First-principles data

| Compound | Space group | Case | measured | Functional | Calculated band gap E_g [eV] |
|---|---|---|---|---|---|
| Rb3CrCl7 | #127 | - | - | hybrid DFT (HSE06) | 0.79 |
| LiCrF4 | I41md | - | - | hybrid DFT (HSE06) | 5.23 |
| Tl2PbUBr8 | #2 | - | - | hybrid DFT (HSE06) | 2.66 |
| C11H6ClO3P | P-1 | - | - | hybrid DFT (HSE06) | 3.34 |
| CsKNaBi | #164 | - | - | hybrid DFT (HSE06) | 0.54 |
| Mo8Cr (100) | #139 | film 9.3 angstroms in thickness | - | hybrid DFT (HSE06) | 0.00 |
| Tl3WO7 | Cmcm | - | - | hybrid DFT (HSE06) | 0.00 |
| Li3SrTa4O12 | #204 | - | - | r²SCAN+rVV10 | 0.00 |
| Ce5ThS6 | #12 | - | - | hybrid DFT (HSE06) | 0.00 |
| Mg2Ni2Ge | #71 | - | - | hybrid DFT (HSE06) | 0.00 |
| IrPTe | #31 | - | - | hybrid DFT (HSE06) | 0.95 |
| Al3Tl2P3S3 | #6 | - | - | DD-RSH-CAM | 2.23 |
| HfIr | #123 | - | - | hybrid DFT (HSE06) | 0.00 |
| Cs2U2SnTe6 | #12 | - | - | hybrid DFT (HSE06) | 1.51 |
| Rb3AcBi2Se6 | C2/m | - | - | hybrid DFT (HSE06) | 2.73 |
| ZrNiSn half-Heusler | - | at the r2SCAN geometry | band gap = 0.45 eV (half-Heusler, single crystal, optical reflectivity with Kramers-Kronig analysis) | DD-r²SCANH with spin-orbit coupling | 0.75 |
| YHTe | #187 | - | - | hybrid DFT (HSE06) | 2.25 |
| Gd2BiO2 | I4/mmm | +2% biaxial strain in the (001) plane | - | HSE12s | 0.00 |
| GaAl2As2Sb (010) | #44 | film 6.2 angstroms in thickness | - | DFT-PBEsol | 0.00 |
| Ca4Al6WO16 | #217 | - | - | BLYP | 3.96 |
| Ta4Au | #69 | - | - | hybrid DFT (HSE06) | 0.00 |
| CsMg4P3 | P4/mmm | - | - | hybrid DFT (HSE06) | 2.05 |
| TiNi5P | #123 | - | - | hybrid DFT (HSE06) | 0.00 |
| ordered ZrSe1.5S1.5 | #6 | - | - | hybrid DFT (HSE06) | 1.27 |
| C9H8BrNO2 | P-1 | at 8 GPa | - | r²SCAN+D4 | 1.42 |
| C10H10Br2CdN6O2 | P-1 | on the lattice of C10H10Cl2CdN6O2 | - | GW (G0W0@r²SCAN) | 4.64 |
| Rb2Pu3S6 | #12 | - | - | r²SCAN+rVV10 | 0.07 |
| Sr7AgRu8F48 | #2 | - | - | hybrid DFT (HSE06) | 0.14 |
| CoAuBi3 | P21/m | +2% biaxial strain in the (001) plane | - | optB88-vdW | 0.00 |
| Ta6FeAl2 | #189 | - | - | AM05 | 0.00 |
| Tl2S | #146 | - | band gap = 1.12 eV (anti-CdI2-type superstructure, optical absorption) | HSEsol | 1.15 |
| brookite (TiO2) | - | - | band gap = 3.2 eV (brookite) | DFT (LDA) | 2.18 |